Simulation summary

1. TiVRh6 (Fm-3m): r²SCAN B0 267 GPa
2. Ti2FeNiSb2 (R3m): r²SCAN D_calc 7.40 g/cm^3, E_coh 4.54 eV/atom
3. Li2Hg3S4 (P-1): r2SCAN, on the structure from r2SCAN+rVV10, of the electrons alone index of refraction computed with r²SCAN 2.466, birefringence calculated with r²SCAN 0.504
4. KLaTe2 (R-3m): GGA-PBEsol (remark: without LO-TO splitting) maximum zone-center phonon frequency (no LO-TO splitting) 146 cm^-1
5. Ba6Au2Pb (Immm): r²SCAN atomic volume 42.4 Å³/atom
6. Th2Au2Zn (P4/mbm): r²SCAN E_f -0.57 eV/atom
7. NbRuRhCu (P4mm): PET-OMat-S (machine-learned potential) B0 209 GPa
8. SrSn2Si2 (P-3m1): PET-OMAD-S (machine-learned potential) softest optical mode frequency at q = 0 (negative if unstable) 78.96 cm^-1
9. EuZn2As2 (P-3m1): r²SCAN (remark: the magnetic order is undecided) net spin moment 1.40 Bohr magnetons per atom [measured: saturation moment per atom 1.4 μB (trigonal, single crystal, 2 K, VSM magnetization)]
10. Pb2PtI6 (P-1): HSE06 theoretical Eg (direct) 2.62 eV
11. perovskite potassium magnesium hydride, -0.75% uniaxial strain along [111]: PBEsol on HSE06 bands + spin-orbit coupling one-third of the trace of the electron mobility tensor at 300 K 929.4 cm²/(V s), μe along the stress axis at 300 K 943.1 cm²/(V s), electron mobility μe at 300 K averaged over directions normal to the stress axis 922.5 cm²/(V s), μh (300 K, directional average) 213.5 cm²/(V s), μp (∥ stress, 300 K) 216.7 cm²/(V s), average hole mobility perpendicular to the stress at 300 K 211.9 cm²/(V s)
12. rock-salt HfN (Fm-3m), -0.8% uniaxial strain along [110]: r²SCAN softest optical mode frequency at q = 0 (negative if unstable) 490.1 cm^-1
13. zinc selenide, +2% biaxial strain in the (111) plane: rSCAN theoretical band gap 1.64 eV [measured: unstrained ZnSe (cubic, F-43m): band gap 2.8 eV]
14. Ag2MnHfSe4 (I-42m): GGA-PBE D_calc 5.83 g/cm^3, energy relative to the most stable decomposition products 138 meV atom⁻¹, E_coh 3.78 eV/atom
15. CaCu3Ge4O12 (Im-3): r²SCAN elastic shear modulus 140 GPa, Young's modulus 350 GPa
16. Rb2PdS3 (C2/c), start: HSE06: G0W0 from HSE06 minimum direct energy gap Eg from HSE06-based G₀W₀ 2.78 eV, smallest vertical gap relative to the band gap Eg, both from HSE06-based G₀W₀ 0.00 eV
17. rubidium metaarsenite (I-4), temperature: 300: r²SCAN phonon mean free path at 50% cumulative lattice thermal conductivity at 300 K (BTE, r2SCAN) 15.8 nm
18. Na3Li4Cu10 (P4/mmm): r²SCAN E_f 0.03 eV/atom
19. Al3P2As (P3m1): GGA-PBEsol softest optical mode frequency at q = 0 (negative if unstable) 74.86 cm^-1, mean clamped-ion dielectric constant 8.703, average linear thermal expansion coefficient at 300 K 3.035 ×10⁻⁶ K⁻¹, basal-plane linear expansion coefficient α⊥ at 300 K 2.959 ×10⁻⁶ K⁻¹, c-axis coefficient of thermal expansion (CTE) at 300 K 3.187 ×10⁻⁶ K⁻¹, mean Gruneisen parameter ⟨γ⟩ (300 K) 0.450
20. Hf3ZrO8 (P1), N substituting for O (site 8 of 8), 1 in 16: LDA (remark: doubtful: it includes the strain energy of another functional's geometry) substitutional energy 5.57 eV
21. InGaSb2 (P3m1): GGA-PBEsol theoretical band gap 0.00 eV [measured: Ga0.5In0.5Sb (alloy, F-43m): band gap 0.34 eV]
22. IrTeBr (C2/m): G0W0 with spin-orbit coupling theoretical band gap 1.37 eV
23. Au7P10I (P-31m): r²SCAN atomic volume 20.9 Å³/atom [measured: volume 20.44 Å³/atom (diffraction)]
24. Na3Au(N3)2 (P-3m1): r2SCAN+rVV10 E_f -0.13 eV/atom
25. TaWSe2Te2 (P-6m2), -1% uniaxial strain along [1-100]: rev-vdW-DF2 density of electronic states g(E) within roughly 0.2 eV on either side of the Fermi level 0.561 states/eV per atom, strain energy per atom 1.048 meV atom⁻¹, uniaxial stress σ (positive in tension) -1.346 GPa
26. C15 ScAl2 (Fd-3m): r²SCAN D_calc 3.05 g/cm^3, energy relative to the most stable decomposition products -54 meV atom⁻¹, E_coh 4.27 eV/atom, electronic DOS g(EF) 0.56 per eV per atom [measured: density 3.017 g/cm³ (X-ray density)]
27. TiAgAl (I4mm): GGA-PBE density of electronic states g(E) within roughly 0.2 eV on either side of the Fermi level 0.508 states/eV per atom, Fermi-surface average of vF 3.751 10⁵ m/s
28. Li3Cu3V2O8 (C2/c): r²SCAN r2SCAN electronic dielectric constant 5.43
29. Cs2PbO3 (Cmcm): HSEsol atomic volume 21.6 Å³/atom
30. Re4Os5Pd (Amm2): r²SCAN elastic shear modulus 223 GPa, Young's modulus 562 GPa
31. zinc-blende AlAs (F-43m), -1% biaxial strain in the (111) plane: GGA-PBEsol softest optical mode frequency at q = 0 (negative if unstable) 357.6 cm^-1, average κL at 300 K 74.30 W/mK, lattice thermal conductivity perpendicular to the c axis at 300 K 73.37 W/mK, c-axis phonon thermal conductivity κph at T = 300 K 76.16 W/mK, Tr(κL)/3 at 300 K with zero isotopic mass variance 74.30 W/mK [measured: unstrained AlAs (F-43m): thermal conductivity 84 W/(m K) (bulk, approximate value); unstrained AlAs (zincblende, F-43m): thermal conductivity 0.91 W/(cm K) (300 K)]
32. hafnium oxide (P42/nmc), -0.5% biaxial strain in the (001) plane: GGA-PBEsol mean clamped-ion dielectric constant 5.130 [measured: unstrained HfO2 (phase not stated): electronic permittivity 4 (from refractive index squared)]